ScAlN2 (P-4m2)
functional: PBEsol
bulk modulus: 169 GPa

Th₃O₂N₂Se (R3̄m, #166)
functional: r2SCAN+rVV10
net magnetic moment: 0.00 μB per atom

NaBa₂Pt (P3m1, #156)
functional: r2SCAN+rVV10
formation energy: -0.44 eV per atom

NiAs-type MnAs
functional: r2SCAN
density: 6.21 g/cm³
energy above competing phases: -66 meV/atom
cohesive energy: 3.50 eV/atom
states at Fermi level: 0.40 per eV per atom
experiment: density = 6.18 g/cm³

GeCrTe3, sheet
functional: RPBE
electron affinity: 4.01 eV

CaCu₆O₈ (Fm3̄m, #225)
functional: r2SCAN
largest atomic moment: 0.37 μB
magnetisation: 0.05 T
size of the spin polarisation at Fermi level: 1 %
lead of parallel spins over the best other order: -8.5 meV per magnetic atom

PtRh₂O₄ (P2/m, #10)
functional: r2SCAN+rVV10
density: 9.88 g/cm³
energy above competing phases: 96 meV/atom
cohesive energy: 4.93 eV/atom
states at Fermi level: 0.48 per eV per atom

CoAlH₆ (R3̄, #148)
functional: r2SCAN
formation energy: 0.07 eV per atom

SrCO₃ (P2₁2₁2₁, #19)
functional: r2SCAN
net magnetic moment: 0.00 μB per atom

Li₃As (P6₃/mmc, #194), uniaxial [0001] strain of +2%
functional: B3LYP
computed band gap: 1.86 eV

LuHgSeBr (Cmcm)
functional: r2SCAN+D4
density: 7.08 g/cm³

OsPtAl₂ (P4/mmm, #123)
functional: r2SCAN
density: 13.31 g/cm³
energy above competing phases: -16 meV/atom
cohesive energy: 6.09 eV/atom
states at Fermi level: 0.13 per eV per atom

CrTeI (I4₁md, #109), transition: Curie
functional: r2SCAN+rVV10 fit to orders
Curie-Weiss temperature by the fit to orders: 523 K
magnon bandwidth by the fit to orders: 151 meV
spin-wave stiffness by the fit to orders: 126 meV Å²

CaBePF (P4/nmm, #129)
functional: r2SCAN
formation energy: -2.14 eV per atom

V₆NiSi (P4̄m2, #115), superlattice with 2/2 periodicity
functional: MACE-MPA-0 (machine-learned potential)
shear modulus (Hill average): 80.46 GPa
Young's modulus (Hill average): 207.8 GPa
Poisson's ratio (Hill average): 0.291
longitudinal speed of sound in a polycrystal: 6.504 km/s
transverse speed of sound in a polycrystal: 3.529 km/s
elastic Debye temperature: 503.7 K

Ni₂PdBe₂ (I4/mmm, #139)
functional: r2SCAN
root-mean-square Fermi velocity: 5.28 10⁵ m/s

ScNi (Pm3̄m, #221), at a pressure of 8 GPa
functional: LDA
volume: 13.9 Å³ per atom
experiment: ScNi (Pm-3m) at ambient pressure: volume = 15.94 Å³/atom (diffraction)

Hg₂Sb₃Br (C2/c, #15)
functional: r2SCAN+rVV10
static dielectric constant: 21.3

FeTiS (F4̄3m, #216)
functional: r2SCAN
static dielectric constant: 36.1

Li₄H(NH₂)₃ (P1, #1)
functional: DD-r2SCANH
excess of the least direct gap over the band gap by DD-r2SCANH: 0.21 eV

OsRhIr₂Al₄ (P4/mmm, #123)
functional: PBE
volume: 13.7 Å³ per atom

SrCaBe₄As₄ (P4/mmm, #123)
functional: r2SCAN+rVV10
net magnetic moment: 0.00 μB per atom

FrB₃O₅ (P2₁2₁2₁, #19)
functional: r2SCAN
volume: 14.0 Å³ per atom

MoTaCN (P4/mmm, #123)
functional: PBEsol
lowest optical phonon at the zone centre (negative if imaginary): -65.32 cm⁻¹

PbLuAgF₆ (P312, #149)
functional: HSE06
computed band gap: 5.17 eV

CsVBr3 (P63/mmc)
functional: PBEsol
net magnetic moment: 0.60 μB per atom

Nb₂B₃ (Cmcm, #63)
functional: r2SCAN
width of the hyperbolic range of photon energy: 0.00 eV
chroma C*: 3
lightness L*: 78
redness a*: 0.00
yellowness b*: 3
least plasma energy over polarisations: 4.81 eV

Zr₂Ag (I4/mmm, #139), under biaxial strain of +0.75% in the (001) plane
functional: PBEsol
lowest optical phonon at the zone centre (negative if imaginary): 119.9 cm⁻¹
resistivity from phonons at 300 K (in the basal plane): 29.04 μΩ cm
resistivity from phonons at 300 K (along c): 22.11 μΩ cm
electron-phonon coupling constant λ: 0.380
electrons' mean free path at 300 K: 6.564 nm

bcc Na
functional: r2SCAN
bulk modulus: 8 GPa
experiment: bulk modulus = 6.8 GPa (experimental value quoted from Kittel's table)

theta-TaN (P-6m2), compare: structure
functional: BEEF-vdW against the same structure
energy in BEEF-vdW above the lower structure in its try's report: 25 meV per atom

ScRhPd₆ (Fm3̄m, #225)
functional: PBE
density: 10.55 g/cm³
energy above competing phases: 13 meV/atom
cohesive energy: 4.43 eV/atom
states at Fermi level: 1.22 per eV per atom

BaTe₂S (Cmcm, #63)
functional: optB86b-vdW
density: 5.47 g/cm³
states at Fermi level: 0.831 per eV per atom